DFT results

At the r2SCAN meta-GGA level, TaLi5O5 in C2/m shows a mean atomic volume of 9.7 A^3/atom.
According to r2SCAN meta-GGA, Ti6CP2 in C2/m has a mean atomic volume of 14.1 A^3/atom.
At the r²SCAN+rVV10 level, Al4GeSe3S in P1 shows a mean atomic volume of 23.6 A^3/atom.
According to r2SCAN meta-GGA, In2Be3Si6O18 in P6/mcc has a mean atomic volume of 12.7 A^3/atom.
At the r2SCAN meta-GGA level, Ce2CdN2Te2 in P42/nmc shows a mean atomic volume of 23.6 A^3/atom.
At the r²SCAN+rVV10 level, MnSb4S7 in C2/m shows a mean atomic volume of 23.6 A^3/atom.
According to r²SCAN+U, a random alloy of Sr0.125Ca0.875V3O7 in Pnma has a mean atomic volume of 13.1 A^3/atom.
At the SCAN+rVV10 level, Cd4ZnSSe4 in Imm2 shows a mean atomic volume of 26.4 A^3/atom.
At the DFT (PBEsol) level, Pt4CoFe5 in Pmmm shows a mean atomic volume of 12.9 A^3/atom.
At the r2SCAN meta-GGA level, Cr14WV in Cmmm shows a mean atomic volume of 13.1 A^3/atom.
At the mBEEF level, CdMg2O3 in P-3m1 (under biaxial strain of -0.8% in the (10-10) plane) shows a mean atomic volume of 10.5 A^3/atom.
According to DFT-LDA, Cd3MgSe4 in C2/m has a mean atomic volume of 21.2 A^3/atom.
At the rev-vdW-DF2 level, Mo3Se4Te2 in P3m1 shows a mean atomic volume of 22.9 A^3/atom.
At the r2SCAN meta-GGA level, Co3Sc2Si in R-3m shows a mean atomic volume of 13.7 A^3/atom. Experiment gives Co3Sc2Si (P63/mmc) a volume of 13.96 Å³/atom (diffraction).
According to r2SCAN meta-GGA, Sc2MgO4 in Fd-3m has a mean atomic volume of 11.9 A^3/atom.
At the HSE06 hybrid DFT level, ZnRh2Ru in I-4m2 shows a mean atomic volume of 13.4 A^3/atom.